First-principles data

When BeB2 [P63/mmc] is calculated with DFT-r2SCAN, the ρ is 2.62 g/cm^3, the atomisation energy per atom is 5.25 eV atom⁻¹ and the D(EF) is 0.031 per eV per atom. Experiment gives BeB2 (phase not stated) a density of 2.42 g/cm³ (theoretical density).
When CsIrSe₂ [R3̄m, no. 166] is calculated with DFT-r2SCAN, the cell volume per atom is 25.5 Å^3/atom.
We ran DFT-PBEsol on Ga₂AlN₃ [P3m1, no. 156] (+1% (0001) biaxial strain) and found that its cell volume per atom is 11.2 Å^3/atom.
When zinc-blende AlAs [F-43m] (+1.5% uniaxial strain along [110]) is calculated with DFT-PBEsol, the bulk modulus K is 70 GPa. Experiment gives unstrained AlAs (F-43m) a bulk modulus of 74 GPa (X-ray diffraction in a diamond anvil cell).
We ran HSE06@PBE on SiGe₃N₄O₂ [P1, no. 1] and found that its calculated largest gap near EF is 4.562 eV and its calculated energy separation between the highest filled and lowest empty states is 4.562 eV.
When Ti₂NbCN₂ [P3m1, no. 156] (using the Hf₂NbCN₂ cell parameters) is calculated with DFT-PBE, the density of electronic states g(E) within roughly 0.2 eV on either side of the Fermi level is 0.458 states/eV per atom.
We ran DFT-PBEsol on low cristobalite (SiO₂) and found that its lowest optical phonon frequency at Γ (imaginary shown as negative) is 44.04 cm-1.
We ran r2SCAN+D4 on CN₂S₂F₂ [Fmm2, no. 42] and found that its cell volume per atom is 15.6 Å^3/atom.
We ran DFT (LDA) on Li₂CN₂ [I4/mmm, no. 139] and found that its cell volume per atom is 11.2 Å^3/atom. When it is measured, the volume is 11.78 Å³/atom (diffraction).
We ran DFT-PBEsol on ZrNbN2 [P-6m2] and found that its ρ is 7.970 g/cm^3, its average distance from each atom to its closest neighbor is 2.215 Å, its unit cell dimension a is 3.042 Å, its c is 5.516 Å and its average Zr-site bond length (6 nearest neighbors) is 2.269 Å.
When EuClF [P4/nmm, no. 129] is calculated with r2SCAN+U, with Eu²⁺ and U = 5 eV, the lowest empty 4f level in r2SCAN+U is 13.3 eV and the position of the highest occupied 4f level (r2SCAN+U) is 2.7 eV.
When NdCuOTe [P4/nmm] is calculated with DFT-HSE06 (remark: 4f levels left out), the calculated Eg^dir is 2.61 eV.
We ran DFT-PBEsol on α-rhombohedral B (2.5 GPa) and found that its cell volume per atom is 7.1 Å^3/atom. Experimentally, B (R-3m) at ambient pressure has a volume of 7.32 Å³/atom (diffraction).
When Fe₂MnGa [P4/mmm, no. 123] (double counting: fixed, kelvin: 600) is calculated with PBEsol+DMFT at 600 K with a fixed double counting, paramagnetic, the energy gap from paramagnetic DMFT is 0.0 eV, the largest long-time local moment (z component, paramagnetic DMFT) is 2.7 μB and the max. local √⟨m_z²⟩ (DMFT) is 3.10 μB.
When CsNaCdSe₂ [I4̄m2, no. 119] is calculated with r2SCAN+rVV10, the ρ is 4.72 g/cm^3, the E_hull (compound itself excluded from the hull) is -4 meV/atom and the atomisation energy per atom is 2.89 eV atom⁻¹.
We ran DFT-HSE06 on LaSb2FeO6 [R3] and found that its calculated energy gap is 2.56 eV.
We ran DFT-r2SCAN on NaSbS₂ [Cc, no. 9] and found that its ρ is 3.42 g/cm^3, its E_hull (compound itself excluded from the hull) is 14 meV/atom and its atomisation energy per atom is 3.18 eV atom⁻¹. In experiments on NaSbS2 (β, NaCl type, high-temperature modification, Fm-3m), the density is 3.54 g/cm³ (directly measured, not X-ray density).
We ran DFT-r2SCAN on VRuRhZn [F4̄3m, no. 216] and found that its magnetic moment per atom is 0.00 Bohr magnetons per atom.
We ran DFT-r2SCAN on Sr₃WO₆ [R3̄, no. 148] and found that its magnetic moment per atom is 0.00 Bohr magnetons per atom.
We ran DFT-HSE06 on MgSnN₂ [Pmc2₁, no. 26] and found that its calculated energy gap is 2.17 eV. As measured, MgSnN2 (alloy, Fm-3m) has a band gap of 2.3 eV.
When CaAl2Si2-type BaMg₂As₂ [P3̄m1, no. 164] is calculated with PBE+D3(BJ), the hole effective mass mh* harmonically averaged over directions is 0.267 m0.
When CsLiZn₂Br₆ [I4/mcm, no. 140] is calculated with r2SCAN+rVV10, the magnetic moment per atom is 0.00 Bohr magnetons per atom.
When Li₅Hg₃ [P4/mmm, no. 123] is calculated with r2SCAN+rVV10, the formation energy is -0.33 eV atom⁻¹.
We ran PET-OMat-S (machine-learned potential) on TaVWC₂ [R3m, no. 160] and found that its cell volume per atom is 11.6 Å^3/atom.